Computed values

When InNiCoSb in P2_1 is calculated with r2SCAN+rVV10, the formation energy is 0.13 eV/atom.

When Bi2O2Se in I4/mmm is calculated with DFT-PBE, the formation energy is -0.95 eV/atom. Experiment gives it a formation enthalpy of -438 kJ/mol (at 298 K, from decomposition pressures).

We ran r2SCAN+rVV10 on SbH in C2/m and found that its formation energy is 0.07 eV/atom.

We ran DFT-r2SCAN on Ga6IrMg2 in P-3m1 and found that its formation energy is -0.23 eV/atom.

When In2TeSe4 in I4/m is calculated with r2SCAN+rVV10, the formation energy is -0.49 eV/atom.

We ran DFT-r2SCAN on Zn4RhBa2 in I4/mmm and found that its formation energy is -0.25 eV/atom.

We ran PET-MAD-S 1.6 (machine-learned potential) on Pb2Ag2BrCl5 in Cm and found that its formation energy is -1.03 eV/atom.

We ran DFT-r2SCAN on CuPbNaO4 in Imma and found that its formation energy is -0.98 eV/atom.

We ran r2SCAN+rVV10 on In2Zn5Te8 in I-4m2 and found that its formation energy is -0.49 eV/atom.

We ran r2SCAN+rVV10 on ordered FrI0.25Br0.75 in Cmmm and found that its formation energy is -1.87 eV/atom.

We ran DFT-r2SCAN on ZnMg2Ca8 in C2/m and found that its formation energy is -0.04 eV/atom.

We ran r2SCAN+rVV10 on C14H14Cl2N2O4 in P2_1 and found that its formation energy is -0.31 eV/atom.

When Sn3Li4S8 in R-3m is calculated with DFT-r2SCAN, the formation energy is -0.93 eV/atom.

When Cu2Li2O3 in P2_1/m is calculated with DFT-r2SCAN, the formation energy is -1.30 eV/atom.

When Ga4In2P3Sb3 in P3m1 is calculated with DFT-r2SCAN, the formation energy is -0.30 eV/atom.

When C15 Al2Yb is calculated with revPBE, the formation energy is -0.40 eV/atom.

When Zn3S2Te in R3m is calculated with vdW-DF3-opt1, the formation energy is -0.66 eV/atom.

When Ru2AlP in P4/mmm is calculated with vdW-DF2, the formation energy is -0.36 eV/atom.

We ran DFT-r2SCAN on Mo2GeB2 in Pmmn and found that its formation energy is -0.26 eV/atom.

When antifluorite K2O in Fm-3m is calculated with r2SCANh, the formation energy is -1.14 eV/atom. Experimentally, K2O (Fm-3m) has a formation enthalpy of -361.5 kJ/mol, or -1.249 eV/atom (298 K).

When AgIr2Ca6 in Immm is calculated with DFT-r2SCAN, the formation energy is -0.31 eV/atom.

We ran DFT-r2SCAN on Pd2La2Si in Immm and found that its formation energy is -0.87 eV/atom.

When pyrochlore Sn2Pr2O7 is calculated with r2SCAN+rVV10, the formation energy is -2.83 eV/atom.

We ran DFT-HSE06 on Pd3Mo in Pm-3m (remark: doubtful: it includes the strain energy of another functional's geometry) and found that its formation energy is -0.02 eV/atom.

When VLiO3 in P2_1/c is calculated with r2SCAN+rVV10, the formation energy is -2.55 eV/atom.

We ran r2SCAN+rVV10 on C15H14N2O6 in P-1 and found that its formation energy is -0.28 eV/atom.

We ran DFT-r2SCAN on Sn2AlNb5 in I4/mcm and found that its formation energy is -0.29 eV/atom.

When GaCoRhTi in F-43m is calculated with RPA@PBEsol (remark: not the ground state; doubtful: it includes the strain energy of another functional's geometry), the formation energy is -0.67 eV/atom.

We ran r2SCAN+U on Ti3SrO4 in Cmcm and found that its formation energy is -2.72 eV/atom.

When Rb3ReO4 in Imm2 is calculated with MACE-MPA-0+D3(BJ) (machine-learned potential), the formation energy is -1.75 eV/atom.

We ran DFT-r2SCAN on K2USnO6 in Fm-3m and found that its formation energy is -2.56 eV/atom.

When Cu2Hg2In2Te3S3 in P1 is calculated with r2SCAN+D4, the formation energy is -0.39 eV/atom.